| Compound | Space group | Functional | Remark | K0 [GPa] | measured |
|---|---|---|---|---|---|
| Mg2GeS4 | Pnma, No. 62 | r2SCAN | - | 58 | - |
| diniobium trioxide (Nb2O3) | C2/c, No. 15 | r2SCAN | - | 232 | - |
| Li3AgI4 | Amm2, No. 38 | PET-OMat-S (machine-learned potential) | - | 16 | - |
| CrPd2PtNi4 | P4/mmm | PBEsol | not the ground state | 216 | - |
| Sc2TlSe | R3m, No. 160 | PET-MAD-S 1.6 (machine-learned potential) | - | 71 | - |
| BiInF6 | P3 | SevenNet-l3i5 (machine-learned potential) | doubtful: it relaxed to a cell whose proportions differ from the given one's by over 8% | 12 | - |
| Mg8Rh2Cu | C2/m | r2SCAN | - | 62 | - |
| Fe2O(PO4) | C2/c, No. 15 | r²SCAN+U | - | 166 | - |
| GdSnI8O23Cl | P1 | r²SCAN+rVV10 | - | 35 | - |
| FeGe | C2/m | r2SCAN | - | 109 | FeGe (cubic B20, P213): bulk modulus = 130 GPa (295 K, high-pressure synchrotron powder diffraction) |
| Ba2MgGa2As4 | C2/m, No. 12 | r²SCAN+rVV10 | - | 49 | - |
| Hf5MnSb2 | I4/mcm | r2SCAN | - | 121 | - |
| Ag3(NO3)2(N3) | Cmc2_1, No. 36 | r2SCAN | - | 37 | - |
| In2GaF8 | C2/m | r2SCAN | - | 106 | - |
| Zn2SnSiN4 | I-4 | PBEsol | - | 176 | - |
| La6CoRh | R-3 | r2SCAN | - | 34 | - |
| TaNbAu3 | Cmcm | PET-OMAD-S (machine-learned potential) | - | 180 | - |
| 3R-Nb2CS2 | - | r²SCAN+rVV10 | - | 75 | - |
| Ni3Co2 | C2/c | MEAM (force field) | - | 201 | - |
| IrB | P4/nmm | r2SCAN | - | 285 | - |
| Sr2CdH6 | P-3m1 | LDA | - | 56 | - |
| MnFeGe2 | P2_1, No. 4 | r2SCAN | - | 92 | - |
| CaCdO2 | R-3m, No. 166 | PBEsol | - | 129 | - |
| AuAsSe4 | P-1, No. 2 | r²SCAN+rVV10 | - | 17 | - |
| Sc4S | R-3m, No. 166 | r2SCAN | - | 65 | - |
| TaRh4Zn3 | P4/mmm, No. 123 | r2SCAN | - | 215 | - |
| Ru3Al2Si4 | Cmcm, No. 63 | r2SCAN | - | 201 | - |
| CuPtSe4 | P2/m | r2SCAN | - | 37 | - |
| CrGa15Si8Te8 | C2, No. 5 | r²SCAN+rVV10 | - | 57 | - |
| NiAl3V4O16 | P-1 | r²SCAN+U | - | 113 | - |
| Nd4GaTe3 | P2/c, No. 13 | r²SCAN+rVV10 | - | 59 | - |
| HfTi2C | Cmmm, No. 65 | PET-OMat-S (machine-learned potential) | - | 124 | - |